- Sc2C(0001) deposited on Bi2MoO6(110): r2SCAN+rVV10 with HSE06 band edges (remark: this method failed a lab check: a barrier's change between two metals on one substrate) electron barrier 0.18 eV, hole barrier 2.86 eV
- sarcopside-type Co3O8P2: r2SCAN+U energy above hull 5 meV/atom, density 4.18 g/cm³ [measured: density 3.8 g/cm³ (monoclinic)]
- AgVMoTeO8 [P21/c]: r2SCAN meta-GGA energy of formation -1.69 eV per atom
- TlCu4Se3 [P4/mmm]: r2SCAN meta-GGA band centre from the Fermi level (filled shells, Se 4p) -3.76 eV
- rhombohedral Ag3BiS3 [R3c], hole transport: r2SCAN+SOC (remark: The undoped crystal's own electrons and holes change the coefficient by 10 μV/K or more up to 10¹⁸ per cm³ at 900 K, and the second set's often at heavier doping and lower temperature too. Those values hang on the gap, and on giving electrons and holes the same relaxation time. r2SCAN usually makes a gap too narrow. HSE06 gives these bands a gap of 1.28 eV) Seebeck coefficient at 600 K (doping 1e+18 per cm³) 501 μV/K, Seebeck coefficient at 600 K (doping 1e+19 per cm³) 307 μV/K, Seebeck coefficient at 600 K (doping 1e+20 per cm³) 133 μV/K
- orthorhombic Se2Ta3 [Aem2]: r2SCAN+rVV10 elastic constant (C11) 263 GPa, elastic constant (C12) 52.6 GPa, elastic constant (C13) 79.8 GPa, elastic constant (C22) 118 GPa, elastic constant (C23) 50.8 GPa, elastic constant (C33) 221 GPa
- CmHSe [P-6m2]: r2SCAN meta-GGA hole mass (in the ab plane) 0.29 m_e, hole mass (along c) 1.8 m_e
- HfCo6Zn6 [Immm]: r2SCAN meta-GGA states at the Fermi level per eV per atom of its element (Hf 5d) 0.95, states at the Fermi level per eV per atom of its element (Co 3d) 0.43, states at the Fermi level per eV per atom of its element (Zn 3d) 0.009
- Mn3Sb4(N2H4)2(OH)2S8 [P-1], (001) surface, ending in Sb over S, S, Sb and S, from the bulk band edges: HSE06 hybrid DFT surface ionization energy 6.08 eV
- tetragonal Mg2N2Zn [I4/mmm], at a pressure of 12 GPa: HSE06 hybrid DFT theoretical smallest direct gap 1.207 eV
- monoclinic AgGeSn2Te4 [P2/m]: r2SCAN+rVV10 states at Fermi level with spin-orbit coupling 0.26 per eV per atom
- orthorhombic AlPS4 [I222], 600 K: r2SCAN+rVV10 frequency below which heat is carried (50%) 165 cm-1, frequency below which heat is carried (90%) 313 cm-1
- orthorhombic Si2Te [Cmcm]: Boltzmann equation in r2SCAN+rVV10 (remark: without scattering by electrons) ratio of the lattice thermal conductivity in r2SCAN with dispersion forces at 300 K in the best direction to that in the worst 20.4, lattice thermal conductivity in its worst direction at 300 K by the Boltzmann equation in r2SCAN 1.25 W/(m K), mean lattice thermal conductivity at 300 K by the Boltzmann equation in r2SCAN 14.67 W/(m K)
- tetragonal F6Li2Re [P4_2/mnm]: r2SCAN meta-GGA electron mass (in the ab plane) 49 m_e
- monoclinic BaGa4Se7 [Pc]: r2SCAN+rVV10 shear modulus 17.4 GPa, Young's modulus 45.0 GPa, Poisson ratio 0.29, density 5.12 g/cm³, hydrostatic bulk modulus 35.3 GPa, universal anisotropy index 0.96 [measured: Young's modulus 57.6 GPa (single crystal, 289.85 K, nanoindentation)]
- monoclinic C6H7Br4NTi [P2_1/c]: r2SCAN+rVV10 quadrupole coupling size (Ti) 27.9 MHz, highest NQR line (Ti) 5.93 MHz
- cubic IrSbTe [P2_13]: r2SCAN meta-GGA elastic constant (C11) 279 GPa, elastic constant (C12) 61.2 GPa, elastic constant (C44) 77.0 GPa
- orthorhombic Ag2SiSnTe4 [Fmm2]: HSE06+SOC undoped Seebeck coefficient (600 K) -83 μV/K, undoped Seebeck coefficient (900 K) -67 μV/K
- rock-salt InAs [Fm-3m], on the lattice of InP: HSE06 hybrid DFT density of states within about 0.2 eV of the Fermi level 0.423 states/eV per atom, mean Fermi velocity 9.452 10⁵ m/s, shear modulus (Hill average) 41.50 GPa, Young's modulus (Hill average) 111.4 GPa, elastic constant C11 235.8 GPa, elastic constant C12 57.80 GPa [measured: unstrained InAs (F-43m): Young's modulus 76 GPa (polycrystal); unstrained InAs (zincblende, F-43m): shear modulus 31.4 GPa (isotropic polycrystal average)]
- orthorhombic GaO6Tb3 [Cmc2_1]: r2SCAN meta-GGA mean on site force constant (Tb) 246 N/m, mean on site force constant (Ga) 363 N/m, mean on site force constant (O) 191 N/m
- L12 Co3Ti [Pm-3m], (001) in-plane biaxial strain of -1.5%: r2SCAN meta-GGA (remark: doubtful) lowest optical phonon at the zone centre (negative if imaginary) 187.0 cm⁻¹
- triclinic C4H6FKN2O6S [P-1], hole transport: r2SCAN+SOC (remark: The holes are so heavy that they may hop rather than move in bands, which the calculation assumes) Seebeck coefficient at 600 K (doping 1e+18 per cm³) 764 μV/K, Seebeck coefficient at 600 K (doping 1e+19 per cm³) 565 μV/K, Seebeck coefficient at 600 K (doping 1e+20 per cm³) 366 μV/K, Seebeck coefficient at 600 K (doping 1e+21 per cm³) 161 μV/K
- rhombohedral F6GeNi [R-3]: r2SCAN meta-GGA density 4.45 g/cm³, energy above competing phases -89 meV/atom, cohesive energy 4.24 eV/atom
- orthorhombic AuEuIn2 [Cmcm]: r2SCAN meta-GGA elastic constant (C11) 109 GPa, elastic constant (C12) 44.2 GPa, elastic constant (C13) 56.0 GPa, elastic constant (C22) 100 GPa, elastic constant (C23) 30.7 GPa, elastic constant (C33) 88.5 GPa